## monoclinic ZrO2 [P21/c], Ca on Zr's site next to La on Zr's site
DFT-HSE06 results
remark: the host may rearrange around Ca_Zr–La_Zr(+2); the host may rearrange around Ca_Zr–La_Zr(0)
(0/2+) defect level above the top of the valence band: 0.35 eV
(0/2+) defect level below the bottom of the conduction band: 4.86 eV

## In7P2AsSb4 [R3m]
DFT-HSE06 results
calculated band gap: 0.00 eV

## Gd2HfO5 [#63], calculated at 600 K
DFT-r2SCAN results
50% thermal conductivity accumulation frequency: 55 cm⁻¹
90% thermal conductivity accumulation frequency: 181 cm⁻¹

## sellaite (MgF2)
r2SCAN+rVV10 results
V/N: 10.7 Å³/atom
experiment: volume = 10.87 Å³/atom (diffraction)

## C10H14F6N2O4V2 [P-1]
r2SCAN+rVV10 results
effective mass of electrons at an angle of 2° to the crystallographic a axis: 1.4 m₀
electron effective mass at 15° from the b axis: 16 m₀
electron mass 15° off the ab-plane normal: 34 m₀

## Gd2O3 [R-3c]
DFT-r2SCAN results
total magnetic moment per atom: 0.00 μB/atom

## YNb6Cl18 [R-3]
r2SCAN+rVV10 shifted to the HSE06 gap results
long-wavelength index of refraction: 2.44
high-frequency relative permittivity: 5.97
refractive index n (λ = 589 nm): 2.60
long-wavelength birefringence: 0.004

## melt-quenched amorphous Te-Ge-As (30 at.% Ge and 27 at.% As, balance Te)
DFT-r2SCAN results
remark: a learned potential made the glass
static relative permittivity εr: 21.0

## NaPtPuO6 [#163]
DFT-r2SCAN results
magnitude of the Pu spin magnetic moment with spin-orbit coupling: 1.14 μ_B
net spin magnetisation including spin-orbit coupling: 0.96 μB per formula unit

## Sr6YSc(BO3)6 [#148]
DFT-r2SCAN results
vibrational free energy at 50 K: 87 meV atom⁻¹
vibrational free energy at 100 K: 86 meV atom⁻¹
vibrational free energy at 200 K: 76 meV atom⁻¹
vibrational free energy at 298 K: 60 meV atom⁻¹
vibrational free energy at 600 K: -23 meV atom⁻¹
vibrational free energy at 1000 K: -183 meV atom⁻¹

## WPd14Cu [P4/mmm]
DFT-r2SCAN results
N(EF): 0.84 per eV per atom

## NaTlBr2 [#166]
r2SCAN+rVV10 results
ΔE_hull: 28 meV atom⁻¹
E_coh per atom: 2.96 eV per atom
density: 5.27 g/cm³
formation energy E_f calculated with spin–orbit coupling (SOC): -1.306 eV per atom

## RbNaO [#129], holes
HSE06+SOC results
maximum S²σ/τ at 300 K: 17 ×10¹⁰ W/(m K² s)
maximum S²σ/τ at 600 K: 31 ×10¹⁰ W/(m K² s)
maximum S²σ/τ at 900 K: 33 ×10¹⁰ W/(m K² s)

## Cu2Mo(NH3)4(CN)8 [#43]
r2SCAN+rVV10 results
magnetic moment on the copper atom: 0.68 μ_B

## Ba2ZrO4(001)/RbHoS2(0001) interface
r2SCAN+rVV10 results
work of separation (WoS): 0.26 J m⁻²
minimum interfacial distance: 2.74 Å
interfacial dipole: 0.31 eV

## CuPtSnS4 [Imma]
DFT-r2SCAN results
plasma frequency: 2.89 eV
rms band velocity at the Fermi level: 4.27 ×10⁵ m/s
ρ0 × λ: 25.8 ×10⁻¹⁶ Ω m²
lowest free-carrier plasma energy: 2.54 eV
Drude plasma energy (maximum over directions): 3.23 eV
product of resistivity and electron mean free path along the most favourable axis: 19.2 ×10⁻¹⁶ Ω m²

## RbHg3F7 [#12]
DFT-r2SCAN results
ΔE_hull: 33 meV atom⁻¹
E_coh per atom: 2.59 eV per atom
density: 7.56 g/cm³
formation energy E_f calculated with spin–orbit coupling (SOC): -1.819 eV per atom

## ordered Mg0.6Zn0.4S0.4Te0.6 [#44]
DFT-PBEsol results
calculated lowest direct bandgap: 1.388 eV

## Sb(0001)/Co-terminated CoSi(111) stack
r2SCAN+rVV10 results
interfacial cleavage energy: 0.96 J m⁻²
θc: 0 deg
interface spacing: 1.96 Å

## LiScSi2O6 [#15]
DFT-r2SCAN results
remark: without LO-TO splitting
top zone-centre optical mode: 1083 cm⁻¹

## U4Ru7B6 [#229]
DFT-r2SCAN results
shear modulus of elasticity: 107 GPa
modulus of elasticity: 277 GPa

## ZrCl3 [#193]
r2SCAN0 results
remark: in its own antiferromagnetic order
total magnetic moment per atom: 0.00 μB/atom

## Ru3(CO)6Cl6·8H2O [#2]
DFT-HSE06 results
calculated band gap: 2.41 eV

## La2Ni8Sb [Amm2]
DFT-r2SCAN results
plasma frequency: 2.26 eV
rms band velocity at the Fermi level: 2.09 ×10⁵ m/s
ρ0 × λ: 22.0 ×10⁻¹⁶ Ω m²
lowest free-carrier plasma energy: 1.33 eV
Drude plasma energy (maximum over directions): 2.78 eV
product of resistivity and electron mean free path along the most favourable axis: 14.8 ×10⁻¹⁶ Ω m²

## ZrNi2Si2 [#139], (001) biaxial strain, ε∥ = +2%, ε⊥ = 0
CHGNet 0.3.0 (machine-learned potential) results
elastic strain energy: 11.68 meV atom⁻¹
mean in-plane stress (negative in compression): 6.162 GPa

## Pt3Ag2 [#139], (110) slab, 5.9 Å thick
r2SCAN+D3(BJ)+SOC results
density of states N(E) averaged over approximately EF ± 0.2 eV: 1.009 states/eV per atom

## AgAu5Al [#123]
DFT-r2SCAN results
ε″ (interband, 3 eV): 5.8
ε″ (interband, 5 eV): 4.2

## LaBiSnO6 [#163]
DFT-r2SCAN results
static dielectric constant κ: 15.0

## NbCo2Pt [#123]
DFT-r2SCAN results
bulk modulus B: 244 GPa

## Y4P2Te [#166]
r2SCAN+rVV10 results
shortest Y–P bond length: 2.77 Å
shortest Y–Te bond length: 3.10 Å

## K5CoPoO2 [P4/mmm]
r2SCAN+rVV10 results
magnitude of the Co spin magnetic moment with spin-orbit coupling: 1.68 μ_B
magnitude of the O spin magnetic moment with spin-orbit coupling: 0.16 μ_B

## K2Sb4O7 [#15]
DFT-r2SCAN results
potassium 3p occupation number per atom: 6.0
occupied K 3p band center relative to the valence band maximum: -12.43 eV
antimony 5s occupation number per atom: 1.5
occupied Sb 5s band center relative to the valence band maximum: -6.41 eV
antimony 5p occupation number per atom: 1.6
occupied Sb 5p band center relative to the valence band maximum: -3.47 eV